Simulation summary

Compound, Space group, Case, Functional, Compression modulus [GPa], observed
MgSb2Se4, C2/m, -, r²SCAN+rVV10, 28, -
TiGaB, P-6m2, -, MACE-MPA-0 (machine-learned potential), 151, -
La2Rh4Zn3, R-3m, -, r2SCAN, 116, -
Y4Rh3Ir, P4/mmm, -, r2SCAN, 122, -
Zn2GeO4, I-42d, -, rigid-ion Morse (force field), 130, "Zn2GeO4 (R-3): bulk modulus = 117.8 GPa (powder, 295 K, synchrotron X-ray diffraction in a diamond anvil cell)"
YLuV2O8, I-4m2, -, HISS, 149, -
C15 HfW2, Fd-3m, on the lattice of TaW2, PET-MAD-S 1.6 (machine-learned potential), 227, -
ZrNi2Pt, P4/mmm, -, r2SCAN, 203, -
MnFeB8, P2/m, -, r2SCAN, 283, -
Co4PtGa5, R-3m, -, r2SCAN, 158, -
SnP2N4, Cmm2, -, r2SCAN, 80, -
orthorhombic DyAlO3, -, -, r2SCAN, 213, -